First-principles data

- KCdAu3(CN)6 (space group C2, #5): r²SCAN calculated density 4.44 g cm⁻³, signed distance to the hull of all other phases (positive above) 268 meV per atom, cohesive energy (E_coh) 4.96 eV per atom
- HgAlGaS4 (space group I-4, #82): DFT-LDA hole conductivity effective mass (directional harmonic mean) 0.390 m_e, VRH shear modulus G 24.29 GPa, VRH-averaged elastic modulus E 61.91 GPa, c11 65.89 GPa, c12 31.40 GPa, c13 38.16 GPa
- Cs2MgMn2Te4 (space group P42/nnm): r²SCAN+rVV10 largest altermagnetic splitting between spin-up and spin-down bands 0.45 eV, mean altermagnetic spin-splitting energy ⟨ΔE⟩ 0.046 eV, E(lowest non-altermagnetic order) − E(lowest altermagnetic order) 0.9 meV per magnetic atom
- fcc Ir (space group Fm-3m, #225): GGA-PBE volume per atom 14 Å³/atom [lab value: volume 14.15 Å³/atom (diffraction)]
- Nb, slab cut parallel to the (001) plane, ~10 Å thick: PW91 electronic DOS in a window of about ±0.2 eV centered on the Fermi energy 1.037 states/eV per atom
- cubic antiperovskite Mn3ZnC: r²SCAN calculated E_gap 0.0 eV
- Pb7PtI16 (space group P-1, #2): rev-vdW-DF2 volume per atom 42 Å³/atom
- Fe2RuCl6 (space group P-1): r²SCAN+rVV10 calculated density 3.84 g cm⁻³, signed distance to the hull of all other phases (positive above) 41 meV per atom, cohesive energy (E_coh) 3.70 eV per atom
- Pb3AlF9 (space group R-3): r²SCAN+rVV10 net magnetic moment μ 0.0 μ_B/atom
- CsLiPbS2 (space group I-4m2, #119): r²SCAN electronic dielectric constant 5.05, min. optical phonon freq. -81 1/cm, maximum phonon frequency ω_max at Γ (with NAC) 293 1/cm
- TaOsAl (space group P4/nmm): r²SCAN calculated density 14.47 g cm⁻³, signed distance to the hull of all other phases (positive above) 22 meV per atom, cohesive energy (E_coh) 7.08 eV per atom, density of states at the Fermi energy 0.31 per eV per atom
- NiB (space group Pnma, #62): GGA-PBEsol (remark: without LO-TO splitting) highest-frequency Γ mode without LO–TO splitting 790 1/cm
- Rb2BaMgBr6 (space group Fm-3m, #225): HSE calculated smallest direct gap 5.04 eV
- IrO2 (space group P42/mnm, #136), +0.8% (001) biaxial strain: GGA-PBEsol electronic DOS in a window of about ±0.2 eV centered on the Fermi energy 0.479 states/eV per atom, unscreened plasma energy averaged over polarisation directions 3.903 eV, unscreened plasma energy in the basal plane 4.214 eV, intraband plasma frequency ωp (E ∥ c) 3.189 eV, product of resistivity and electron mean free path, averaged over directions 11.98 10⁻¹⁶ Ω m², in-plane ρλ product 10.71 10⁻¹⁶ Ω m²
- rock-salt CsF (space group Fm-3m, #225): r²SCAN+rVV10 formation energy from the elements -2.9 eV per atom [lab value: formation enthalpy -132.3 kcal/mol (298 K)]
- modderite (CoAs): GGA-PBE calculated density 8.25 g cm⁻³, signed distance to the hull of all other phases (positive above) -41 meV per atom, cohesive energy (E_coh) 4.28 eV per atom, density of states at the Fermi energy 0.52 per eV per atom [lab value: density 8.22 g/cm³ (orthorhombic, 298 K)]